- ZnSiN2 (space group P3m1): PET-OMAD-S+D3(BJ) (machine-learned potential) lowest Γ-point phonon frequency excluding acoustic modes (imaginary reported as negative) 172.8 cm-1
- Ir1 Nb1 (space group P4/mmm): r²SCAN net spin moment 0.00 μ_B/atom
- B2 MgAg (space group Pm-3m), +1.5% biaxial strain in the (001) plane: PBE+D3(BJ) basal-plane ρλ 8.957 10⁻¹⁶ Ω m², ρ0 × λ (∥ c) 9.024 10⁻¹⁶ Ω m², strain energy 1.110 meV per atom
- Pd (space group Fm-3m): r²SCAN mean atomic volume 14.9 Å³/atom [experimental value: volume 14.71 Å³/atom (diffraction)]
- Cs2Po (space group P4/nmm): HSE06 calculated direct gap Eg^dir 2.00 eV
- Co4 O8 Rb3 (space group P1): r2SCAN+U calculated density 4.02 g/cm³
- Al2 Y1 Zn10 (space group Immm): r2SCAN+rVV10 calculated density 6.72 g/cm³, signed distance to the hull of all other phases (positive above) 8 meV per atom, cohesive energy 2.41 eV/atom, DOS(EF) 0.20 per eV per atom
- Co1 Fe1 La2 O6 (space group C2/m): r2SCAN+U minimum energy spacing between the highest and second-highest valence bands near the band edge 0.00 eV, hole effective mass in the lightest direction 0.64 m0, mh* along the heaviest direction 4.56 m0, separation ΔE between the top valence band and the next lower band at the hole band edge 0.10 eV
- Sr1 Tl1 (space group Pm-3m): PBE mean atomic volume 34.7 Å³/atom [experimental value: volume 32.92 Å³/atom (diffraction)]
- rubidium tetrabromoaurate (space group C2/c): r2SCAN+rVV10 mean atomic volume 32.6 Å³/atom [experimental value: RbAuBr4 (P21/c): volume 33.87 Å³/atom (diffraction)]
- EuF2 (space group Fm-3m): r²SCAN mean atomic volume 16.3 Å³/atom [experimental value: volume 16.23 Å³/atom (diffraction)]
- rock-salt KBr (space group Fm-3m): HSEsol net spin moment 0.00 μ_B/atom